Calculations on Li$_2$NiMn(PO$_4$)$_2$ (#11) with hybrid DFT (HSE06) yield a calculated bandgap of 4.31 eV.
Calculations on NiIr$_2$O$_6$ (#136) with hybrid DFT (HSE06) yield a calculated bandgap of 0.55 eV.
Calculations on BaYbZn$_2$Sn$_2$ (#164) with hybrid DFT (HSE06) yield a calculated bandgap of 0.00 eV.
Calculations on C$_2$H$_8$N$_2$ (#14) (2 GPa) with TASK yield a calculated bandgap of 6.48 eV.
With DFT (r2SCAN), we obtain for MnAl$_3$ (#194) a calculated bandgap of 0.00 eV. As measured, MnAl3 (phase not stated) has a band gap of 0 eV (metallic, no gap).
Calculations on RuAl$_2$ (#139) with DFT (r2SCAN) yield a calculated bandgap of 0.00 eV. When RuAl2 (Fddd) is measured, the band gap is 0.3 eV (polycrystal, 95% dense, Arrhenius fit of resistivity above 500 K).
Calculations on NbW (#129) with DFT (r2SCAN) yield a calculated bandgap of 0.00 eV.
With hybrid DFT (HSE06), we obtain for an InAlAsSb(100) slab (#59) (film 12.5 angstroms in thickness) a calculated bandgap of 0.00 eV.
With hybrid DFT (HSE06), we obtain for Ca$_6$NiN$_5$ (#193) a calculated bandgap of 1.41 eV.
With r2SCAN+rVV10, we obtain for Tl$_2$Ti(BO$_3$)$_2$ (#166) a calculated bandgap of 2.59 eV.
Calculations on GeS2 (P-3m1) with hybrid DFT (HSE06) yield a calculated bandgap of 1.49 eV. As measured, GeS2 (amorphous) has an optical gap of 3.15 eV.
With hybrid DFT (HSE06), we obtain for AuCuIn$_2$ (#187) a calculated bandgap of 0.00 eV.